With r²SCAN+rVV10, we obtain for Sc2PCl2 (space group P-3m1) a net magnetic moment μ of 0.00 μB per atom.
With r²SCAN+rVV10, we obtain for Rb2Cs3OBr3 (space group P4/mmm) a net magnetic moment μ of 0.00 μB per atom.
Calculations on BaGe5 (space group P6/mmm) (wavelength: 800, thickness: 10) with PBEsol, from the optical spectrum yield an ω_p,intra of 7.15 eV.
Calculations on ordered AlSb0.5As0.5 (space group Pmn2_1) (2 + 2 superlattice) with PET-MAD-S 1.6 (machine-learned potential) yield a θ_D from the mean sound velocity of 323.1 K.
Calculations on RbBr3 (space group R-3m) with r²SCAN+rVV10 yield an atomic volume of 33.3 Å^3/atom.
With DFT (r2SCAN), we obtain for LiTi5Ga3 (space group P63/mcm) a maximum atomic magnetic moment μ_max of 0.49 Bohr magnetons, a saturation magnetization of 0.00 T, an absolute spin polarisation at the Fermi level of 0.0 % and a min(E_non-FM) − E_FM of -6 meV per magnetic atom.
With DFT (r2SCAN), we obtain for HfSiO4 (space group Fmmm) (-0.8% uniaxial strain along [010]) a strain energy of 0.344 meV per atom and a tension-positive uniaxial stress of -0.440 GPa.
Calculations on Cu3SiTe3 (space group R-3) with DFT (r2SCAN) yield an atomic volume of 24.1 Å^3/atom.
Calculations on KYS2 (space group R-3m) with PET-OMAD-S (machine-learned potential) yield an arithmetic mean of the Voigt and Reuss shear moduli of 28.94 GPa, a Young's modulus E in the Hill approximation of 71.26 GPa, a C11 of 92.31 GPa, a C12 of 22.79 GPa, a C13 of 24.09 GPa and a C33 of 72.68 GPa.
Calculations on TiVSi4 (space group F222) with DFT-PBEsol yield an E_f of -0.62 eV/atom.
With PET-OMAD-S (machine-learned potential), we obtain for CaF2-type NiSi2 (+4.5% shear strain between [001] and [110]) a lowest ω_opt(Γ) (< 0 if imaginary) of 294.0 cm⁻¹.
When RuP4 (P21/c) is measured, the band gap is 0.38 eV (r, CdP4 type, powder, 300 to 500 K, thermal gap, twice the resistivity activation energy, resistivity vs temperature). Calculations on alpha-RuP4 (space group P21/c) (start: r²SCAN) with G0W0@r²SCAN yield a smallest direct quasiparticle gap from G0W0 on top of r2SCAN of 1.41 eV and a minimum direct gap minus fundamental gap from G0W0 on top of r2SCAN of 0.16 eV.
With PBE+U, we obtain for Cu2CdZnF8 (space group Cccm) (remark: doubtful) a harmonic average of the effective mass of holes over crystal directions of 1.687 m₀.
With r²SCAN+rVV10, we obtain for ZrBi (space group Cmcm) a width of the energy window where the principal components of Re ε differ in sign of 0.00 eV, a metric chroma (C*) of 3, a CIE 1976 lightness (L*) of 76, a CIELAB a* of 0.00, a b* of 3 and a minimum plasma frequency over polarization directions of 1.91 eV.
Calculations on WSc2O6 (space group P2_12_12_1) with DFT-PBEsol (remark: without LO-TO splitting) yield a highest phonon wavenumber at q = 0 (without LO–TO splitting) of 839 cm⁻¹.
With DFT (r2SCAN), we obtain for ordered K0.5Na0.5C (space group Pnma) an E_f of 0.10 eV/atom.
Calculations on PtPb2I6 (space group P2_1/c) with hybrid DFT (HSE06) yield a computed lowest direct bandgap of 2.27 eV.
When Na3Sb (P63/mmc) is measured, the volume is 29.48 Å³/atom (diffraction). Calculations on Na3As-type Na3Sb with BLYP+D3(BJ) yield an atomic volume of 26.1 Å^3/atom.
Calculations on IrNdGe3 (space group I4mm) with PET-OMat-S (machine-learned potential) yield an atomic volume of 20.0 Å^3/atom.
With DFT (r2SCAN), we obtain for Co3Fe2Y (space group Cmmm) a net magnetic moment μ of 1.66 μB per atom.
In experiments on NaI (Fm-3m) at ambient pressure, the shear modulus is 8.5 GPa (polycrystal, 298 K) and the Young's modulus is 22 GPa. In experiments on NaI (NaCl type, Fm-3m) at ambient pressure, the C11 is 30.35 GPa (single crystal, 298 K, adiabatic) and the C12 is 9.15 GPa (single crystal, 298 K). Calculations on NaI (space group Fm-3m) (at 0.5 GPa) with DFT-PBEsol yield a harmonic average of the effective mass of holes over crystal directions of 0.707 m₀, an arithmetic mean of the Voigt and Reuss shear moduli of 10.14 GPa, a Young's modulus E in the Hill approximation of 26.01 GPa, a C11 of 42.88 GPa and a C12 of 8.52 GPa.
Calculations on GaAlAsP (space group Pmm2) (2 + 2 superlattice) with DFT-PBE yield an effective mass of electrons of 0.14 m₀.
Calculations on Pt2Al3 (space group P-3m1) (+0.5% uniaxial strain along [0001]) with MEAM (force field) yield a strain energy of 0.310 meV per atom and a tension-positive uniaxial stress of 1.200 GPa.
Calculations on LuIr2B2 (space group Fddd) with DFT (r2SCAN) yield a mass per unit volume of 13.54 g/cm^3, an E_hull (compound itself excluded from the hull) of 15 meV per atom, a cohesive energy of the solid of 6.98 eV/atom and a total density of states (TDOS) at E_F of 0.36 per eV per atom.
With VASP (PBEsol), we obtain for calcium-doped Cu2O with a dopant concentration of 10^17.7 cm⁻³, grown at 625 °C with anion share 1 and a hydrogen partial pressure of 10^0 bar (remark: hydrogen from H2 or its compound with the anion, whichever gives it the lower chemical potential) a common logarithm of the number of holes per cubic centimeter of 20.31.
Calculations on Ba2ZnTeO6 (space group C2/m) with DFT (r2SCAN) yield an electronic contribution to the dielectric constant of 3.96, a lowest optical phonon frequency at Γ of 46 cm⁻¹ and a top of the phonon spectrum at Γ with the LO–TO correction applied of 743 cm⁻¹.
Calculations on K3AuO (space group Pm-3m) (-1.5% biaxial strain in the (001) plane) with DFT (r2SCAN) (remark: doubtful) yield an effective mass of electrons of 0.38 m₀.
With hybrid DFT (HSE06), we obtain for LiGeIrO4 (space group Imma) a computed band-gap energy of 3.82 eV.
Experiment gives CdSe (hexagonal, P63mc) a formation enthalpy of -144.8 kJ/mol (298 K). With revTPSS, we obtain for B1 CdSe an E_f of -0.49 eV/atom.
Calculations on half-Heusler ScNiSb (space group F-43m) (+1% biaxial strain in the (111) plane) with DFT (LDA) (remark: doubtful: the gap is so narrow that the bands may be inverted) yield a harmonic average of the effective mass of holes over crystal directions of 0.359 m₀.
With DFT (LDA), we obtain for TiScO3 (space group R-3c) a net magnetic moment μ of 0.15 μB per atom.
Calculations on Au2Lu (space group I4/mmm) with PET-OMAD-S (machine-learned potential) yield an arithmetic mean of the Voigt and Reuss shear moduli of 41.81 GPa, a Young's modulus E in the Hill approximation of 111.3 GPa, a C11 of 134.4 GPa, a C12 of 95.56 GPa, a C13 of 80.53 GPa and a C33 of 216.2 GPa.